Simulation summary

[DFT (r2SCAN)] Y3Ir2Ge4 in C2/m: bare intraband plasma frequency ħω_p = 2.72 eV, smallest eigenvalue of the unscreened plasma frequency tensor = 2.06 eV, first (lowest) plasmon energy = 15.70 eV, opaque-surface solar absorptance α_sol = 49 %, daylight transmittance of a 10 nm film = 25 %, spectral width of the indefinite-permittivity range = 0.00 eV
[r2SCAN+rVV10] wurtzite GaSb, temp. 300 K: lattice heat conductivity = 29 W/(m K), κ_L (isotopically pure) = 30 W/(m K), lattice thermal conductivity at a grain size of 100 nm = 10 W/(m K), lattice thermal diffusivity = 21 mm²/s, constant-volume volumetric heat capacity ρc_v = 1.39 MJ/(m³ K), anharmonic phonon linewidth as a percentage of phonon frequency (weighted by heat capacity) = 0.51; vs measured: GaSb (F-43m): thermal conductivity 40 W/(m K) (300 K)